First-principles data

At the DFT-r2SCAN level, CrZn3 (I4/mmm) shows a magnetization M of 0.00 μB per atom.

At the DFT-r2SCAN level, SrZnSn₅ (R3m, #160) shows a magnetization M of 0.00 μB per atom.

According to r2SCAN+rVV10, BaYBi (I4/mmm, #139) has a magnetization M of 0.34 μB per atom.

According to DFT-r2SCAN, VNiRuRh (Pmmm, #47) has a magnetization M of 0.00 μB per atom.

At the r2SCAN+rVV10 level, Cs₂MgTe₂ (Ibam, #72) shows a magnetization M of 0.00 μB per atom.

At the DFT-r2SCAN level, RbNa₂Pu₂O₇ (Cmcm, #63) shows a magnetization M of 0.42 μB per atom.

According to r2SCAN+rVV10, Hf3C2N (P-3m1) has a magnetization M of 0.00 μB per atom.

At the r2SCAN+U level, Ga₂MoO₆ (P-1, #2) shows a magnetization M of 0.00 μB per atom.

At the r2SCAN+U level, Mn₃Fe(PO₄)₄ (Pm, #6) shows a magnetization M of 0.04 μB per atom.

According to DFT-r2SCAN, Ni₂TiS₄ (Cm, #8) has a magnetization M of 0.00 μB per atom.

According to r2SCAN+rVV10, Ca₅As₃ (P6₃/mcm, #193) (remark: the magnetic order is undecided) has a magnetization M of 0.12 μB per atom.

According to r2SCAN+rVV10, Tl₂CaPaS₄ (P2/m, #10) has a magnetization M of 0.00 μB per atom.

At the DFT-r2SCAN level, NiRu₂Pt (Pmm2, #25) shows a magnetization M of 0.00 μB per atom.

At the DFT-PBEsol level, ScV₃O₆ (R3, #146) shows a magnetization M of 0.60 μB per atom.

According to DFT-HSE06, Sr₃Ga₄O₉ (P-1, #2) has a magnetization M of 0.00 μB per atom.

At the DFT-r2SCAN level, Mn₈Sn₂B₃ (Pmmn, #59) shows a magnetization M of 0.00 μB per atom.

According to r2SCAN+U, manganese(II) phosphate fluoride (C2/c, #15) has a magnetization M of 0.00 μB per atom.

At the r2SCAN+U level, Ac₃Ni₂AlO₉ (P-3m1, #164) shows a magnetization M of 0.13 μB per atom.

According to DFT-r2SCAN, Ba₆Au₃Ge (P2₁/m, #11) has a magnetization M of 0.04 μB per atom.

Experimentally, Fe3Al0.5Si0.5 (alloy, Fm-3m) has a saturation moment per atom of 1.18 μB (spontaneous magnetisation at 300 K, vibrating sample magnetometer). According to DFT-r2SCAN, Fe₆AlSi (P4/mmm, #123) has a magnetization M of 1.81 μB per atom.

In the lab, Cs2CuCl4 (I4/mmm) shows a saturation moment per atom of 0.1457 μB (along c, 2 K, magnetometry). According to r2SCAN+rVV10, Cs2CuCl4 (Pnma) has a magnetization M of 0.07 μB per atom.

At the DFT-r2SCAN level, TlMo6O17 (P-3m1) shows a magnetization M of 0.00 μB per atom.

As measured, Co2B (I4/mcm) has a saturation moment per atom of 0.5222 μB (single crystal, easy-axis spontaneous magnetization from Arrott-Belov plots). At the vdW-DF2 level, dicobalt boride (I4/mcm, #140) shows a magnetization M of 0.71 μB per atom.

According to DFT-r2SCAN, YSc₂Ga₂ (P4/mbm, #127) has a magnetization M of 0.03 μB per atom.

At the r2SCAN+rVV10 level, GdSe2S (Cmcm) shows a magnetization M of 0.00 μB per atom.

According to DFT-r2SCAN, ZrNb3C4 (R-3m) has a magnetization M of 0.00 μB per atom.

At the DFT-r2SCAN level, HfFe3As4 (Pm) shows a magnetization M of 0.00 μB per atom.

At the DFT-r2SCAN level, Cd2HfSiO6 (P21/c) shows a magnetization M of 0.00 μB per atom.

According to r2SCAN+rVV10, Sn₂WO₇ (P-1, #2) has a magnetization M of 0.00 μB per atom.

According to HSEsol, Gd₂Co₂B₃C (P1, #1) (at a pressure of 3 GPa) has a magnetization M of 2.03 μB per atom.

At the DFT-r2SCAN level, Sr₂MnPt₃Ga₄ (P-4m2, #115) shows a magnetization M of 0.00 μB per atom.

At the r2SCAN+rVV10 level, Sr2EuI6 (C2/m) shows a magnetization M of 0.78 μB per atom.